Calculated properties

| compound | symmetry | case | method | remark | result | observed |
|---|---|---|---|---|---|---|
| TiWC | R3m, no. 160 | - | PW91 | - | atomic volume 12.8 Å3/atom | - |
| CdH2O2 | P-3m1 | +1.5% uniaxial strain along [11-20] | r²SCAN+rVV10 | doubtful | harmonic mean of the directional hole effective masses 1.140 m₀ | - |
| TiOsP | Pnma, no. 62 | - | GGA-PBE | - | heat of formation -0.86 eV atom⁻¹ | - |
| silver bismuth telluride (AgBiTe2) | R-3m, no. 166 | - | r²SCAN+rVV10 | - | atomic volume 29.0 Å3/atom | AgBiTe2 (P-3m1): volume = 29.89 Å³/atom (diffraction) |
| La13Sm3Mg4Cu4 | R3m, no. 160 | - | GGA-PBEsol | - | density 6.18 g/cm^3; density of states at the Fermi energy 1.22 per eV per atom | - |
| SbFeO2F2 | C2/c, no. 15 | biaxial ε∥ = +1%, (100) plane | GGA-PBEsol | - | maximum spin magnetic moment on a single atom 3.719 μ_B; E_strain 0.653 meV per atom; avg. in-plane stress (+ = tension) 1.194 GPa | - |
| Mn3IrSi | P213, no. 198 | - | GGA-PBE | - | largest local moment 3.00 μ_B; saturation magnetization 0.44 T; absolute value of the spin polarization at EF 24 %; FM stabilisation energy against the most favourable competing order -143 meV per magnetic atom | ordered moment = 2.97 μB (for Mn, 10 K, neutron powder diffraction) |
| Hg3CdSb4 | P21, no. 4 | - | r²SCAN | - | density 8.34 g/cm^3; energy relative to competing phases 23 meV per atom; E_coh per atom 1.58 eV atom⁻¹; density of states at the Fermi energy 0.014 per eV per atom | - |
| hexagonal CsCdCl3 | P63/mmc | - | r²SCAN+rVV10 | - | heat of formation -1.86 eV atom⁻¹ | formation enthalpy = -873 kJ/mol, or -1.81 eV/atom (6-layer polytype, powder, 298.1 K, solution calorimetry) |
| Tl2PtTiSe4 | I4/mcm | - | r²SCAN+rVV10 | - | electron density-of-states effective mass 0.996 m₀; m*e along the lightest axis 0.147 m₀; heaviest principal electron mass 0.695 m₀; energy separation to the next conduction band at the CBM 0.35 eV; hole density-of-states effective mass 1.105 m₀; mh* along the lightest direction 0.404 m₀ | - |
| B2 LiTl | - | - | GGA-PBEsol | - | smallest principal value of the phonon-limited resistivity tensor at 300 K 10.53 μΩ-cm; electrical resistivity anisotropy ratio (max/min) 1.00; electron-phonon resistivity at 77 K in the Ziman approximation 2.27 μΩ-cm; temperature coefficient of the phonon-limited resistivity at 300 K 0.35 % per K; Drude transport lifetime τtr at T = 300 K 6.0 fs; plasma frequency (PBEsol) 8.78 eV | - |
| Zr3NbN4 | Pm-3m, no. 221 | fixed Ti3NbN4 cell | GGA-PBEsol | - | calculated electronic band gap 0.00 eV | - |
| AuBr | P42/ncm | sheet, 2 layers | PET-OMAD-S+D3(BJ) (machine-learned potential) | - | cleavage energy Ecl 0.49 J m⁻² | - |
| KMnCrF6 | F-43m, no. 216 | - | r²SCAN+U fit to orders, mean field | - | mean-field Curie temperature from energy mapping 101 K | - |
| InBAs2 | R3m | - | GGA-PBE | - | density of states within about 0.2 eV of the Fermi energy 0.114 states/eV per atom | - |
| MgGeN2 | R-3m | -0.8% uniaxial strain along [0001] | GGA-PBE | - | static dielectric constant 23.7 | - |
| ThTiGeO6 | Cm | - | HSE | - | calculated electronic band gap 5.01 eV | - |
| zinc-blende ZnS | F-43m | - | MACE-MPA-0 (machine-learned potential) | - | atomic volume 20.2 Å3/atom | volume = 19.84 Å³/atom (diffraction) |
| HfWTiC3 | P3m1, no. 156 | - | GGA-PBEsol | - | resistivity ρ at 300 K 69.4 μΩ-cm | - |
| iron(II) molybdate (FeMoO4) | P-421m, no. 113 | - | r²SCAN+U | - | current spin polarization along the optimal direction 0.0 %; largest altermagnetic splitting between spin-up and spin-down bands 0.00 eV; mean altermagnetic band splitting 0.000 eV; energy of the lowest non-altermagnetic order relative to the lowest altermagnetic order -10.4 meV per magnetic atom | - |
| spinel zinc indate | Fd-3m, no. 227 | - | GLLB-SC | - | calculated smallest direct gap 3.149 eV | - |
| Ce3B10C4 | Amm2, no. 38 | - | r²SCAN | - | largest local moment 0.88 μ_B; saturation magnetization 0.20 T; absolute value of the spin polarization at EF 46 %; FM stabilisation energy against the most favourable competing order 22 meV per magnetic atom | - |
| Cs2BrClF8 | Immm, no. 71 | - | r²SCAN | - | atomic volume 19.1 Å3/atom | - |
| rock-salt calcium sulfide | Fm-3m, no. 225 | +1.2% strain applied along the [001] axis | GGA-PBE | - | atomic volume 23.5 Å3/atom | unstrained CaS (Fm-3m): volume = 23.03 Å³/atom (diffraction) |
| TiHfCN | P4/mmm | (110) surface, 9.0 Å film | GGA-PBE | - | surface energy 1.30 J m⁻² | - |
| H4MnO2Br2 | C2/m | - | HSEsol | not the ground state | maximum spin magnetic moment on a single atom 4.578 μ_B | - |
| TlCrGeS4 | P2/m, no. 10 | - | r²SCAN | - | heat of formation -0.64 eV atom⁻¹ | - |
| Hf2Re3Ir | P63/mmc, no. 194 | - | GGA-PBEsol | - | density 18.39 g/cm^3; density of states at the Fermi energy 0.90 per eV per atom | - |
| GaAl2P2As | I-4m2, no. 119 | - | DFT-LDA | - | minimum optical phonon frequency ω_min at the Γ point (imaginary modes negative) 93.62 1/cm | - |
| Ba2Cd2BiAsF2 | P21/m, no. 11 | SL with (m, n) = (2, 2) | PET-MAD-S 1.6 (machine-learned potential) | - | bulk modulus K 41 GPa | - |
| ScC2 | P6/mmm, no. 191 | - | r²SCAN+D3(BJ) | - | calculated electronic band gap 0.00 eV | - |
| hexagonal InGaO3 | P63/mmc, no. 194 | +1.6% strain applied along the [0001] axis | PET-OMat-S (machine-learned potential) | - | minimum optical phonon frequency ω_min at the Γ point (imaginary modes negative) 79.85 1/cm; orientation-averaged phonon thermal conductivity at 300 K 15.79 W/m·K; lattice thermal conductivity perpendicular to the c axis at 300 K 17.64 W/m·K; lattice thermal conductivity in the c direction at 300 K 12.08 W/m·K; directionally averaged lattice thermal conductivity at 300 K without isotope scattering 15.86 W/m·K | - |